First-principles data

Al₂InRe in I4/mmm, keeping the MnInAl₂ lattice by DFT-HSE06 => density of states within about 0.2 eV of the Fermi energy 0.403 states/eV per atom, average vF 4.228 10⁵ m/s
Pt₂Rh₃Fe₂ in Cmmm by DFT-r2SCAN => closest Fe–Pt contact distance 2.63 Å, closest Fe–Rh contact distance 2.65 Å, nearest-neighbour spacing d(Rh–Rh) 2.69 Å
In₂CdSiO₆ in R3̄ by DFT-PBEsol => hole conductivity effective mass (directional harmonic mean) 1.593 m_e, shear modulus (VRH average) 70.82 GPa, Hill-averaged Young's modulus 184.8 GPa, elastic modulus C11 309.9 GPa, elastic modulus C12 144.2 GPa
AgRb₂F₅ in P4/mmm by SevenNet-l3i5 (machine-learned potential) => cell volume per atom 21.1 Å³ per atom
Sn₂Ni₂TaSc in Pmn2₁ by DFT-r2SCAN => E_form -0.55 eV per atom
I4/mmm SnF4(001) on P63/mmc SrCuAs(10-10) by r2SCAN+rVV10 with HSE06 band edges => hole barrier from SnF₄ into SrCuAs -4.96 eV, electron barrier from SrCuAs into SnF₄ 0.06 eV
P-3m1 Co2AlSi2(11-20) on P21/c ZrO2(11-1) by r2SCAN+rVV10 (remark: this method failed a lab check: work of separation) => work of separation W_sep 1.24 J/m2
AlTaO4 in I41md, Al on Ta's site by r2SCAN with HSE06 band edges (remark: further charges may be stable) => ε(-/2-) − Ev 1.72 eV, Ec − ε(-/2-) 2.56 eV
Ge₅Si₂C in Cmm2, at 12 GPa by DFT-r2SCAN => frequency of the lowest Γ-point optical mode (negative values denote imaginary frequencies) 82.33 1/cm
ZrO₂ glass, Rh-on-Zr substitution, averaged over sites by DFT-r2SCAN (remark: the same calculation in HSE06 failed its lab check; a learned potential made the glass) => ε(+/0) − Ev 0.78 eV, ε(0/-) − Ev 1.42 eV, ε(-/2-) − Ev 2.77 eV, ε(2-/3-) − Ev 3.18 eV, ε(+/-) − Ev 1.10 eV
La₂RbBr₇ in Cmmm by r2SCAN+rVV10 shifted to the HSE06 gap => refractive index n along [100] at λ = 589 nm 1.84, n (E ∥ b, λ = 589 nm) 1.85, refractive index along the c axis at 589 nm 1.80
Y3RhPt2ZnIn2 in Amm2 by DFT-r2SCAN => elastic stiffness C11 125 GPa, elastic stiffness C12 88.2 GPa, elastic stiffness C13 98.8 GPa, elastic stiffness C22 163 GPa, elastic stiffness C23 81.9 GPa, elastic stiffness C33 148 GPa
AlFeO₄ in P2₁/c, keeping the RuAlO₄ lattice by DFT-HSE06 => computed Eg 0.00 eV
Rh₂Mg₃La₄ in P2/m by DFT-r2SCAN => elastic stiffness C44 26.1 GPa, elastic stiffness C55 24.4 GPa, elastic stiffness C66 23.6 GPa, elastic stiffness C15 3.6 GPa, elastic stiffness C25 2.1 GPa, elastic stiffness C35 2.2 GPa
Hf₄SbAs₃Bi₄ in I4mm by DFT-PBEsol => cell volume per atom 23.8 Å³ per atom
YCuS2 in Pnma, interstitial Cu, in the growth that favours it most by r2SCAN with HSE06 band edges => defect formation energy at the valence band maximum (q = +1) -0.71 eV, defect formation energy at the valence band maximum (q = 0) 1.90 eV, defect formation energy at the valence band maximum (q = -1) 4.56 eV
ordered Hg₀.₅Zn₀.₅S in Cm, p-type transport by r2SCAN + SOC (remark: The undoped crystal's own electrons and holes change the coefficient by 10 μV/K or more up to 10¹⁸ per cm³ at 900 K, and the second set's often at heavier doping and lower temperature too. Those values hang on the gap, and on giving electrons and holes the same relaxation time. r2SCAN usually makes a gap too narrow. HSE06 gives these bands a gap of 1.52 eV) => thermopower at 300 K for a doping level of 1e+18 cm⁻³ 480 μV K⁻¹, thermopower at 300 K for a doping level of 1e+19 cm⁻³ 287 μV K⁻¹, thermopower at 300 K for a doping level of 1e+20 cm⁻³ 136 μV K⁻¹, thermopower at 300 K for a doping level of 1e+21 cm⁻³ 61 μV K⁻¹
SbOF in Pnma by r2SCAN+rVV10 => electron occupation of the 2p subshell per fluorine atom 5.6, normalized first moment of the occupied F 2p projected density of states about the VBM -3.71 eV
CuY₂Si₃(111) surface in Fmmm by RPBE (remark: on (111), next to Cu, Si and Y) => RPBE energy of N₂ fragments coadsorbed on neighboring sites -0.16 eV
ThN(110) (Fm3̄m) grown on In₂O₃(110) (Ia3̄) by r2SCAN+rVV10 (remark: this method failed a lab check: work of separation) => work of separation W_sep 3.60 J/m2
InSc₄C₂S in P6̄m2 by v2-sregTM => computed Eg 0.00 eV
MnScSe3 in R-3 by DFT-r2SCAN => elastic stiffness C11 98.1 GPa, elastic stiffness C12 47.8 GPa, elastic stiffness C13 49.9 GPa, elastic stiffness C33 101 GPa, elastic stiffness C44 25.1 GPa, elastic stiffness C14 -0.4 GPa
BaSn3 in P63/mmc by DFT-r2SCAN => G-modulus 16 GPa, elastic modulus (E) 40 GPa
L12 CrPt3 in Pm-3m by SCAN => spin moment of chromium 3.00 Bohr magnetons, spin moment of platinum 0.04 Bohr magnetons [experiment: ordered moment 2.88 μB (for Cr, polarized neutron diffraction), ordered moment 0.27 μB (Cu3Au (L1_2) type, for Pt, 298 K, antiparallel to Cr moment, neutron diffraction)]
MgRbH₂Cl in P4/mmm by PBEsol+D3(BJ)-ATM => orientationally averaged electronic relative permittivity εr,∞ 3.537, n∞ (orientational average) 1.881, refractive index difference ne − no -0.042
HNiOCl(010) surface in R3m, 8.1 Å thick film by HISS => surface electron affinity 3.11 eV
Zr₅HfC₅ in C2/m by Meep, on r2SCAN => extinction ratio of the wire-grid polariser at a wavelength of 248 nm 36.8 dB, WGP transmittance at 248 nm 43 %
Ca3Ga2As4 in Pnnm, electrons by r2SCAN + SOC (remark: The undoped crystal's own electrons and holes change the coefficient by 10 μV/K or more up to 10¹⁹ per cm³ at 900 K, and the second set's often at heavier doping and lower temperature too. Those values hang on the gap, and on giving electrons and holes the same relaxation time. r2SCAN usually makes a gap too narrow. HSE06 gives these bands a gap of 0.77 eV) => peak relaxation-time-normalized power factor at 300 K 12 ×10¹⁰ W/(m K² s), peak relaxation-time-normalized power factor at 600 K 26 ×10¹⁰ W/(m K² s), peak relaxation-time-normalized power factor at 900 K 38 ×10¹⁰ W/(m K² s)
Mn21Si2C6 in R3 by DFT-r2SCAN => magnetic moment 0.16 μ_B/atom
Y6C3Se2 in C2/m by DFT-r2SCAN => partial DOS of Y 4d states at EF per eV and Y atom 0.53, partial DOS of C 2p states at EF per eV and C atom 0.041, partial DOS of Se 4p states at EF per eV and Se atom 0.031
RhZn₃Hg₈Se₁₂ in P1 by DFT-HSE06 => computed Eg 0.48 eV
PtIrVTa in Pmmm by DFT-r2SCAN => optical reflectivity R at 450 nm 55 %, optical reflectivity R at 550 nm 56 %, optical reflectivity R at 633 nm 54 %, optical reflectivity R at 650 nm 55 %